Computed values

Formula; Symmetry; System; Theory; Result; experiment
Gd3GaO6; Cmc21; -; HSE06 hybrid DFT; theoretical band gap 5.28 eV; -
Mg6GaSn; Amm2; -; r2SCAN meta-GGA; "field gradient Vzz (Ga) 4.93 ×10²¹ V/m²; field gradient's asymmetry (Ga) 0.11; quadrupole coupling size (Ga) 20.4 MHz; highest NQR line (Ga) 10.2 MHz; field gradient Vzz (Sn) 4.38 ×10²¹ V/m²; field gradient's asymmetry (Sn) 0.38"; -
HfWC2; P6_3/mmc; -; r2SCAN meta-GGA; "energy above competing phases 18 meV/atom; states at Fermi level 0.03 per eV per atom"; -
VPd2NiGe2; P-4m2; (001) surface, 6.6 Å thick film; GGA-PBEsol; surface energy 0.95 J/m2; -
CuAu-ordered GaAs0.5P0.5; P-4m2; holes; r2SCAN + SOC; "Seebeck coefficient at 600 K (doping 1e+18 per cm³) 578 μV/K; Seebeck coefficient at 600 K (doping 1e+19 per cm³) 382 μV/K; Seebeck coefficient at 600 K (doping 1e+20 per cm³) 204 μV/K; Seebeck coefficient at 600 K (doping 1e+21 per cm³) 77 μV/K"; -
Bi2Te3-type indium(III) telluride; R-3m; -; rVV10; volume 32.2 Å³/atom; In2Te3 (F-43m): volume = 35.18 Å³/atom (diffraction)
film of cubic RbH(100) on tetragonal KGa3(112); -; -; r2SCAN+rVV10 with HSE06 band edges; "valence offset (film less substrate) -2.39 eV; conduction offset (film less substrate) 0.99 eV"; -
HfIrSi; Pnma; -; HSE06 hybrid DFT; volume 15.6 Å³/atom; -